When BaZn3Al2 in Cmcm is calculated with r²SCAN, the elastic shear modulus is 27.6 GPa, the modulus of elasticity is 71.1 GPa, the Poisson's ratio is 0.29, the density ρ is 5.23 g/cm3, the bulk modulus is 56.1 GPa and the universal anisotropic index is 0.72. We ran r²SCAN on calcium cobalt germanide (CaCoGe2) in No. 63 and found that its cell volume per atom is 18.1 Å^3/atom. When a substitutional Sr impurity at the Au site (Sr_{Au}) in BaLaAuTeSe2 in No. 63 (at the defect's most favorable μ limit) is calculated with r2SCAN+rVV10 with HSE06 band edges, the formation energy (EF = Eg/2) is 3.28 eV. We ran r²SCAN on intermetallic Mg2Pd5Cu in No. 55 and found that its R(450 nm) is 56 %, its R(550 nm) is 56 %, its R(633 nm) is 59 % and its R(650 nm) is 60 %. We ran r²SCAN on Nb10Ga6C in P-31m and found that its orbital-resolved DOS at EF for Nb 4d (eV⁻¹ per Nb atom) is 0.87, its orbital-resolved DOS at EF for Ga 4s (eV⁻¹ per Ga atom) is 0.021, its orbital-resolved DOS at EF for Ga 4p (eV⁻¹ per Ga atom) is 0.19 and its orbital-resolved DOS at EF for C 2p (eV⁻¹ per C atom) is 0.053. We ran r²SCAN on recoil-free γ-ray resonance absorption by tin-119 in barium platinum tin antimonide (BaPt2SnSb) in No. 129 and found that its δIS (Sn, rel. to CaSnO3 or SnO2) is 1.79 mm/s, its tin quadrupole splitting Δ is 0.85 mm/s, its electric field gradient Vzz at Sn is -10.2 ×10²¹ V/m² and its (Vxx − Vyy)/Vzz at the Sn site is 0.00. When Mn3GeO6 in No. 146 is calculated with r²SCAN, the formation energy is -1.98 eV atom⁻¹. We ran r²SCAN on the (021) surface of strontium indium germanide (Sr3In2Ge) in No. 63 (terminated by In over Sr and In) and found that its vacuum work function is 3.19 eV. We ran r2SCAN with HSE06 band edges on a vacant B site (Va_{B}) in calcium magnesium boride (CaMgB14) in No. 74 (site multiplicity 8, Wyckoff letter h, frac. coords 0 0.14 0.38) and found that its ZPL (h⁺ capture at q = 0) is 1.04 eV, its E_rel (h⁺ capture at q = 0) is 0.17 eV, its mean phonon energy of the q → q + 1 hole-capture transition with q = 0 is 90 meV, its lower bound on the electron–phonon coupling strength (Huang–Rhys S) for hole capture at defect charge 0 is 1.9, its classical hole capture barrier from the configuration coordinate diagram (initial charge 0) is 1.13 eV and its luminescence band maximum for radiative capture of a hole by the defect with charge 0 is 0.88 eV. We ran r²SCAN on Sc5GeS4 in No. 87 and found that its Im ε_inter at ħω = 0.5 eV is 24, its Im ε_inter at ħω = 0.75 eV is 6.4, its Im ε_inter at ħω = 1 eV is 3.0, its Im ε_inter at ħω = 1.25 eV is 2.0, its Im ε_inter at ħω = 1.5 eV is 2.3 and its Im ε_inter at ħω = 2 eV is 5.9. When PbAs2Se4 in No. 166 is calculated with HSE06, the calculated band gap is 0.85 eV. We ran r²SCAN on Ho5Au2Sb in I4/mcm and found that its average Bader charge of Ho is 1.35 e, its average Bader charge of Au is -2.28 e and its average Bader charge of Sb is -2.06 e. We ran r²SCAN on intermetallic CaSn7 in No. 225 and found that its real part of the relative permittivity at 633 nm is -35 and its imaginary permittivity ε″ at 633 nm is 22. We ran HSE06 on aluminum indium selenide (Al3InSe4) in No. 221 and found that its longitudinal wave speed cL in a polycrystal is 4.517 km/s, its shear sound speed (polycrystalline) is 2.416 km/s and its θD^el is 289.1 K. When a-TeO2 is calculated with r2SCAN+rVV10 (remark: a learned potential made the glass; this method failed its lab check; its conductivities tend to be low), the κAF(600 K) is 0.605 W m-1 K-1. When intermetallic LaCuAuSn2 in No. 129 is calculated with r²SCAN, the Drude plasma frequency is 3.99 eV, the root-mean-square Fermi velocity is 5.88 ×10⁵ m/s, the ρ0 × λ is 19.6 ×10⁻¹⁶ Ω m², the min. plasma freq. is 3.72 eV, the maximum plasma frequency is 4.12 eV and the electrical resistivity times electron mean free path (ρ·λ) for transport along the best axis is 18.0 ×10⁻¹⁶ Ω m². We ran SCAN on indium orthoniobate in No. 63 (remark: doubtful: it includes the strain energy of another functional's geometry) and found that its formation energy is -2.30 eV atom⁻¹. When SrLaPt2Zn2 in P-3m1 is calculated with r²SCAN (remark: metallic, and in good metals electrons carry most of the heat), the K/G is 6.44, the longitudinal elastic wave velocity (vl) is 3.09 km/s, the sound velocity vT (shear mode) is 1.11 km/s, the mean sound speed is 1.26 km/s, the θD is 132 K and the minimum lattice thermal conductivity is 0.36 W m-1 K-1. When Pb2Mn3(HPO4)2(PO4)2 in No. 14 is calculated with r2SCAN+U, the K/G is 2.16, the longitudinal elastic wave velocity (vl) is 4.51 km/s, the sound velocity vT (shear mode) is 2.41 km/s, the mean sound speed is 2.70 km/s, the θD is 347 K and the minimum lattice thermal conductivity is 0.97 W m-1 K-1. When 2H-molybdenum(IV) selenide is calculated with BLYP (remark: it relaxed far from the starting structure), the formation energy is -0.62 eV atom⁻¹. In experiments on it, the formation enthalpy is -234.2 kJ/mol (powder, 298.15 K, fluorine-combustion calorimetry). When strontium gallium uranium bromide (SrGa2UBr8) in No. 10 is calculated with r2SCAN+U, the ΔE_hull is 118 meV/atom and the density ρ is 4.09 g/cm3. When the (10-10) surface of BaAg2Al in P63/mmc (7.9 Å film) is calculated with r2SCAN+SOC, the vacuum work function is 3.15 eV. We ran r²SCAN on intermetallic Ag5Al4 in No. 12 and found that its bulk modulus is 102 GPa. When LaYAuSi3 in Fmmm is calculated with r²SCAN, the nearest-neighbour spacing d(Si–Si) is 2.34 Å, the nearest-neighbour bond length d(Au–Si) is 2.37 Å, the nearest-neighbour bond length d(La–Si) is 3.16 Å and the nearest-neighbour bond length d(Y–Au) is 3.19 Å. We ran r2SCAN+rVV10 on AsSF in No. 11 and found that its conduction-band density-of-states effective mass is 1.5 m₀, its effective conduction band density of states (300 K) is 4.8e+19 cm^-3, its E_CB2 − E_CB1 is 0.00 eV, its effective mass of holes is 1.4 m₀, its mdh* is 3.3 m₀ and its 300 K effective density of valence-band states NV is 1.5e+20 cm^-3. When Ga8TeSe4S3 in No. 156 is calculated with r2SCAN+D3(BJ), the calculated smallest valence-to-conduction band gap at the same k-point is 0.704 eV. We ran r2SCAN+rVV10 on Cs2K2OBr2 in No. 139 and found that its formation energy is -1.71 eV atom⁻¹. We ran r²SCAN on Gd2Hf2O5S2 in No. 139 (for T = 300 K) and found that its a-axis lattice thermal conductivity of a single 100 nm grain is 5.5 W m-1 K-1, its κL along b in a single 100 nm grain is 5.5 W m-1 K-1 and its phonon thermal conductivity in the c direction inside one 100 nm grain is 1.9 W m-1 K-1. When vanadium manganese boride (V3MnB8) in No. 191 is calculated with r²SCAN, the largest site-resolved magnetic moment is 2.94 μ_B, the μ_0M_s is 0.00 T, the absolute value of the spin polarization at EF is 0.00 % and the magnetic energy difference ΔE = E_other − EFM (lowest-energy other order) is -63 meV per magnetic atom. We ran r²SCAN on strontium zinc germanide (Sr2ZnGe3) in No. 194 and found that its Drude plasma frequency is 1.18 eV, its root-mean-square Fermi velocity is 3.81 ×10⁵ m/s, its ρ0 × λ is 149 ×10⁻¹⁶ Ω m², its min. plasma freq. is 0.75 eV, its maximum plasma frequency is 1.34 eV and its electrical resistivity times electron mean free path (ρ·λ) for transport along the best axis is 119 ×10⁻¹⁶ Ω m². When Ga7As4Sb3 in R3 is calculated with SevenNet-l3i5 (machine-learned potential), the formation energy is -0.24 eV atom⁻¹. When cesium silver niobium oxide (Cs2AgNbO4) in No. 82 is calculated with r²SCAN, the energy spacing of the two uppermost valence bands is 0.48 eV.